DFT results

BaSnRuO6 [P-31c, no. 163] by r2SCAN -> energy offset ΔE to the next same-spin valence band 0.00 eV
GeAs2 [Pa-3, no. 205] by PET-OMAD-S (machine-learned potential) -> polycrystalline longitudinal sound velocity 4.269 km/s, vt (polycrystal) 2.374 km/s, Debye temperature (elastic) 288.0 K
Yb2Cu2In [P4/mbm] by r2SCAN -> electric field gradient Vzz at Cu 5.00 ×10²¹ V/m², ηQ(Cu) 0.00, magnitude of the Cu quadrupole coupling constant 26.6 MHz, highest pure quadrupole resonance frequency of copper 13.3 MHz, electric field gradient Vzz at In 8.32 ×10²¹ V/m², ηQ(In) 0.00
SrCd2P2 [P-3m1, no. 164] by r2SCAN -> incompressibility 60 GPa
Ba3Rh7B2 [C2/m] by r2SCAN -> DOS within ~0.4 eV of EF 0.740 states/eV per atom
Ag5Au6Al [Cmmm, no. 65] by r2SCAN -> bare Drude plasma energy 7.64 eV, minimum unscreened plasma energy over polarizations 7.42 eV, −ε′/ε″ (633 nm) 3.5, solar-weighted absorptance of an optically thick sample 18 %, visible transmittance T_vis at a film thickness of 10 nm 50 %, spectral width of the hyperbolic regime 0.00 eV
Y3Ir2Zn9 [Immm, no. 71] by r2SCAN -> E_f -0.47 eV/atom
AsTe3 [R-3m] by r2SCAN+rVV10 -> volume-normalized absorption cross section of a small nanosphere in water (400–700 nm) 2.9 μm²/μm³, volume-normalized absorption cross section of a small nanosphere in water (700–1350 nm) 0.36 μm²/μm³
cubic Laves phase GdAl2 by revPBE+D3 -> incompressibility 84 GPa; vs expt.: bulk modulus 80 GPa
K2OsO2Br4 [I4/mmm, no. 139] by r2SCAN+rVV10 -> effective mass of conduction electrons within the a–b plane 0.69 m_e, electron effective mass along the c axis 16 m_e
Ti3CrCuTe8 [R3m, no. 160] by HSE06 -> magnetic moment 0.23 μB/atom
Ba2HFBr2 [P-4m2, no. 115] by r2SCAN -> cell volume per atom 25.4 Å^3/atom
MoB(001) deposited on CuTe(001) by r2SCAN+rVV10 -> ideal work of separation 1.03 J m-2, shortest film–substrate distance 2.83 angstrom, contact potential difference Φ(MoB) − Φ(CuTe) -0.0220 eV
La6RuI10 [P-1, no. 2] by r2SCAN+rVV10 -> cell volume per atom 41.6 Å^3/atom
Pb2Sn2SeTe3 [R3m], +0.5% biaxial strain in the (0001) plane by r2SCAN (remark: doubtful: the cells may differ in a second way, such as a distortion that only some of them made, so their differences needn't come from the stated change; without LO-TO splitting) -> ω_max(Γ) 137 cm⁻¹
VCoRuIr [Pmmm, no. 47] by r2SCAN -> bulk resistivity times mean free path along the axis where the product is largest 10.1 ×10⁻¹⁶ Ω m²
BeI2 [I41/acd, no. 142], at 600 kelvin by r2SCAN+rVV10 -> lattice thermal conductivity κL 0.45 W/m-K, phonon thermal conductivity of the isotopically pure crystal 0.45 W/m-K, lattice thermal conductivity at a grain size of 100 nm 0.41 W/m-K, lattice thermal diffusivity 0.37 mm²/s, ρc_v 1.22 MJ/(m³ K), heat-capacity-weighted anharmonic linewidth (% of frequency) 4.0
amorphous Sn0.57In0.2Ga0.14Al0.09O1.785 by r2SCAN+rVV10 (remark: a learned potential made the glass) -> 300 K min. thermal conductivity (Cahill-Pohl) 0.99 W/m-K, Cahill-Pohl minimum thermal conductivity at high temperature 1.1 W/m-K, P-wave velocity VP 5.30 km/s, vT 2.76 km/s
Sr2TaWO6 [Fm-3m] by r2SCAN+U -> average Bader volume of Sr 16.6 Å³, average Bader volume of W 12.0 Å³, average Bader volume of Ta 8.8 Å³, average Bader volume of O 13.1 Å³
LaZnAl11O19 [P63mc] by r2SCAN -> energy separation ΔE to the next valence band 0.00 eV
Ba6GeO2 [C2/m, no. 12] by HSE06 -> calculated VBM–CBM gap 0.00 eV
BaSi2O5 [C2/c, no. 15] by r2SCAN -> rms displacement of O along the a axis at 298 K 0.119 angstrom, b-axis RMS displacement of O at 298 K 0.120 angstrom, u_rms of O along c at 298 K 0.109 angstrom
Ti2N2Te [P-3m1, no. 164] by r2SCAN+D3(BJ) -> E_f -1.38 eV/atom
Bi6Se2S4Te3 [Cm, no. 8] by HSE06+D3 -> E_mix (ref. Bi2Se2Te and Bi2S2Te, both R-3m) 0.755 meV/atom
CoAl3 [P63/mmc, no. 194] by r2SCAN -> average Bader volume of Co 29.6 Å³, average Bader volume of Al 8.5 Å³
Ta2W3 [R-3m, no. 166] by r2SCAN+rVV10 -> DOS within ~0.2 eV of EF 0.532 states/eV per atom
Sr3Pd7Zn2 [R-3m, no. 166] by r2SCAN -> Drude plasma frequency 3.19 eV, root-mean-square Fermi velocity 4.51 ×10⁵ m/s, figure of merit ρ0λ 23.1 ×10⁻¹⁶ Ω m², lowest free-carrier plasma energy 3.17 eV, ωp,max 3.24 eV, resistivity scaling figure of merit ρλ for the best axis 21.8 ×10⁻¹⁶ Ω m²
Ag2BiPuSe4 [P2/m, no. 10] by r2SCAN -> magnetic moment 0.00 μB/atom
defect chalcopyrite ZnGa2Se4(102) surface, outermost layer ZnGa2Se3, subsurface Se and, on the other side, outermost layer Se, subsurface ZnGa2Se3 by r2SCAN -> γ_avg 0.52 J m-2, ESS − EV (filled surface states) 0.57 eV, directionally averaged mean tensile surface stress f 0.1 N/m
In4GaP4Bi [Imm2] by r2SCAN+SOC -> E_f -0.26 eV/atom
C32H26CuN8O10 [P-1] by r2SCAN+rVV10 -> E_hull 222 meV/atom, atomisation energy per atom 5.18 eV/atom, density ρ 1.64 g cm⁻³
ErReO5 [C2221] by PBE0 (remark: without LO-TO splitting) -> ω_max(Γ) 1059 cm⁻¹